formula, symmetry, case, functional, remark, mean electron mass [electron masses], experiment
CuAu-type In0.5Ga0.5P, -, (001) in-plane biaxial strain of -1%, rSCAN, -, 0.11, "In0.5Ga0.5P (alloy, F-43m): electron mass 0.092 m_e (film, optically detected cyclotron resonance)"
tetragonal ordered Ga0.5Al0.5P, "P-4m2, No. 115", -, GGA-PBE, doubtful, 0.52, -
zinc-blende CdTe, F-43m, at 2 GPa, r2SCAN+rVV10, -, 0.09, "CdTe (zincblende, F-43m) at ambient pressure: electron mass 0.1 m_e (300 K)"
2H-CoAgO2, -, -, GGA-PBEsol, doubtful: the gap is so narrow that the bands may be inverted, 0.49, -
tetragonal SnSrBa, "P4/nmm, No. 129", -, r2SCAN+rVV10, -, 0.14, -
orthorhombic ZnSiN2, "Pna2_1, No. 33", -, r²SCAN, -, 0.35, -
wurtzite ZnO, -, "(0001) in-plane biaxial strain of -2.25%, no out-of-plane cell relaxation", GGA-PBEsol, -, 0.14, unstrained ZnO (P63mc): electron mass 0.28 m_e (density-of-states)
perovskite MnRbF3, -, (001) in-plane biaxial strain of -1.5%, GGA-PBEsol, -, 0.47, -
SnZrSe4, I-4, -, DFT-LDA, -, 0.59, -
anti-Ruddlesden-Popper Ca4Sb2O, "I4/mmm, No. 139", -, r2SCAN+rVV10, -, 0.26, -
orthorhombic ordered PbZr0.5Ti0.5O3, "Amm2, No. 38", (001) in-plane biaxial strain of +0.75%, GGA-PBE, doubtful, 0.30, -
frankdicksonite (BaF2), -, under an applied pressure of 7.5 GPa, LAK, -, 0.50, -